DFT results

Calculations on Ba2NdO6Sb in Fm-3m with r2SCAN yield a bulk modulus B0 of 137 GPa.

Calculations on Ca3Ni3Zn in Cmcm with r2SCAN yield a bulk modulus B0 of 60 GPa.

With r2SCAN, we obtain for Mn3P4Ru3Zn in P-6m2 a bulk modulus B0 of 169 GPa.

Calculations on K2Te3U in C2/m with r²SCAN+rVV10 yield a bulk modulus B0 of 26 GPa.

Calculations on Ca2Ni3O8 in C2/m with r²SCAN+U yield a bulk modulus B0 of 147 GPa.

Calculations on Ag8Al3La3 in C2/m with r2SCAN yield a bulk modulus B0 of 78 GPa.

Calculations on 1T-TiTe2 in P-3m1 with r²SCAN+D4 yield a bulk modulus B0 of 28 GPa. Experiment gives TiTe2 (P-3m1) a bulk modulus of 28.6 GPa (1T, CdI2-type trigonal, powder, high-pressure synchrotron XRD).

With r2SCAN, we obtain for AgMnZn3 in Cmcm a bulk modulus B0 of 100 GPa.

Calculations on NiAs-type NbS in P63/mmc (started as NiAs type) with PET-MAD-S 1.6 (machine-learned potential) yield a bulk modulus B0 of 165 GPa.

With r2SCAN, we obtain for HfMgN4Zr2 in P2/m a bulk modulus B0 of 236 GPa.

Calculations on HO10P3PrRb in P-1 with r2SCAN yield a bulk modulus B0 of 38 GPa.

Calculations on Ag5Zn7 in C2/m with r2SCAN yield a bulk modulus B0 of 101 GPa.

With r2SCAN, we obtain for Ca2H4Pt in Pmmn a bulk modulus B0 of 49 GPa.

With r2SCAN, we obtain for GeIrO4 in Cmmm a bulk modulus B0 of 267 GPa.

Calculations on CoNi2Ga3 in P4/mmm with PBEsol yield a bulk modulus B0 of 184 GPa.

Calculations on CaY2Pd3Al3 in Amm2 with r2SCAN yield a bulk modulus B0 of 89 GPa.

With SevenNet-0 (machine-learned potential), we obtain for SrNi2B2N in I4/mmm a bulk modulus B0 of 168 GPa.

With MACE-MPA-0 (machine-learned potential), we obtain for Au2SrZn2 in I4/mmm a bulk modulus B0 of 58 GPa.

With r²SCAN+rVV10, we obtain for F6GeZr in P2/c a bulk modulus B0 of 44 GPa.

Calculations on cubic perovskite BaMoO3 with PBEsol+U yield a bulk modulus B0 of 198 GPa.

Calculations on BaIn2Zn2 in I4/mmm with r2SCAN yield a bulk modulus B0 of 47 GPa.

With r²SCAN+rVV10, we obtain for AuBi2 in Fm-3m a bulk modulus B0 of 76 GPa.

With r2SCAN, we obtain for CuGa4RhSc2 in Amm2 a bulk modulus B0 of 118 GPa.

With PET-MAD-S 1.6 (machine-learned potential), we obtain for Cu2I4Zn in I-42m a bulk modulus B0 of 24 GPa.